Calculated properties

r2SCAN gives SrIrPdGaSn [#129] a ΔE_hull of 51 meV per atom, a cohesive energy of 4.48 eV per atom, a DOS at the Fermi level of 0.49 per eV per atom, a bare Sommerfeld coefficient of 5.80 mJ/(mol K²), a ρ of 9.07 g/cc and a heat of formation with spin-orbit effects included of -0.648 eV per atom.
r2SCAN predicts that Co4Ir [I4/m] has a ΔE_hull of 23 meV per atom, a cohesive energy of 5.18 eV per atom, a DOS at the Fermi level of 0.72 per eV per atom, a bare Sommerfeld coefficient of 8.45 mJ/(mol K²), a ρ of 12.06 g/cc and a heat of formation with spin-orbit effects included of 0.022 eV per atom.
r2SCAN gives Nb₁₄IrGa [#65] a ΔE_hull of 45 meV per atom, a cohesive energy of 6.40 eV per atom, a DOS at the Fermi level of 0.81 per eV per atom, a bare Sommerfeld coefficient of 30.7 mJ/(mol K²), a ρ of 9.25 g/cc and a heat of formation with spin-orbit effects included of -0.152 eV per atom.
r2SCAN predicts that Zr₅ZnSb₃ [#193] has a ΔE_hull of 0.0 meV per atom, a cohesive energy of 4.99 eV per atom, a DOS at the Fermi level of 0.42 per eV per atom, a bare Sommerfeld coefficient of 8.91 mJ/(mol K²), a ρ of 7.80 g/cc and a heat of formation with spin-orbit effects included of -0.812 eV per atom.
r2SCAN predicts that Pd₈Si₂P [#12] has a ΔE_hull of 16 meV per atom, a cohesive energy of 4.71 eV per atom, a DOS at the Fermi level of 0.30 per eV per atom, a bare Sommerfeld coefficient of 7.7 mJ/(mol K²) and a ρ of 9.87 g/cc.
r2SCAN predicts that ScCuGe [#186] has a ΔE_hull of 0.0 meV per atom, a cohesive energy of 4.64 eV per atom, a DOS at the Fermi level of 0.12 per eV per atom, a bare Sommerfeld coefficient of 0.84 mJ/(mol K²) and a ρ of 6.15 g/cc.
r2SCAN+rVV10 predicts that La6Ge2PN [P21/c] has a ΔE_hull of 42 meV per atom, a cohesive energy of 5.29 eV per atom, a DOS at the Fermi level of 0.47 per eV per atom, a bare Sommerfeld coefficient of 11.0 mJ/(mol K²) and a ρ of 6.07 g/cc.
r2SCAN gives ScCoAl₄ [#51] a ΔE_hull of 66 meV per atom, a cohesive energy of 4.31 eV per atom, a DOS at the Fermi level of 0.33 per eV per atom, a bare Sommerfeld coefficient of 4.68 mJ/(mol K²) and a ρ of 3.70 g/cc.
r2SCAN predicts that FeCo₂ [#12] has a ΔE_hull of 27 meV per atom, a cohesive energy of 4.83 eV per atom, a DOS at the Fermi level of 0.67 per eV per atom, a bare Sommerfeld coefficient of 4.74 mJ/(mol K²) and a ρ of 8.54 g/cc.
r2SCAN predicts that Zr₃Pd₂Al₄ [#12] has a ΔE_hull of 93 meV per atom, a cohesive energy of 5.08 eV per atom, a DOS at the Fermi level of 0.67 per eV per atom, a bare Sommerfeld coefficient of 14.13 mJ/(mol K²) and a ρ of 6.17 g/cc.
r2SCAN gives MgCo₅Zn₇ [#44] a ΔE_hull of 45 meV per atom, a cohesive energy of 2.78 eV per atom, a DOS at the Fermi level of 0.30 per eV per atom, a bare Sommerfeld coefficient of 9.1 mJ/(mol K²) and a ρ of 7.40 g/cc.
r2SCAN predicts that Mg₂Pt₃Ga [#166] has a ΔE_hull of 46 meV per atom, a cohesive energy of 4.69 eV per atom, a DOS at the Fermi level of 0.23 per eV per atom, a bare Sommerfeld coefficient of 3.30 mJ/(mol K²), a ρ of 11.74 g/cc and a heat of formation with spin-orbit effects included of -0.785 eV per atom.
r2SCAN predicts that Y₃Pd₁₂Sb [#123] has a ΔE_hull of 10 meV per atom, a cohesive energy of 4.77 eV per atom, a DOS at the Fermi level of 0.27 per eV per atom, a bare Sommerfeld coefficient of 10.2 mJ/(mol K²), a ρ of 10.21 g/cc and a heat of formation with spin-orbit effects included of -0.753 eV per atom.
r2SCAN predicts that VCo4Ga3 [I4/mmm] has a ΔE_hull of 5 meV per atom, a cohesive energy of 4.26 eV per atom, a DOS at the Fermi level of 0.48 per eV per atom, a bare Sommerfeld coefficient of 9.04 mJ/(mol K²) and a ρ of 8.77 g/cc.
r2SCAN gives TaNbW [#63] a ΔE_hull of 22 meV per atom, a cohesive energy of 7.50 eV per atom, a DOS at the Fermi level of 0.95 per eV per atom, a bare Sommerfeld coefficient of 6.72 mJ/(mol K²), a ρ of 14.71 g/cc and a heat of formation with spin-orbit effects included of -0.043 eV per atom.
r2SCAN predicts that FePt₃ [#65] has a ΔE_hull of 79 meV per atom, a cohesive energy of 5.65 eV per atom, a DOS at the Fermi level of 0.70 per eV per atom, a bare Sommerfeld coefficient of 6.64 mJ/(mol K²), a ρ of 18.07 g/cc and a heat of formation with spin-orbit effects included of -0.200 eV per atom. In experiments on FePt3 (Pm-3m), the formation enthalpy is -82.78 kJ/mol, or -0.2145 eV/atom (high-temperature direct synthesis calorimetry). In experiments on FePt3 (isoferroplatinum, Pm-3m), the density is 18.42 g/cm³ (calculated from X-ray cell).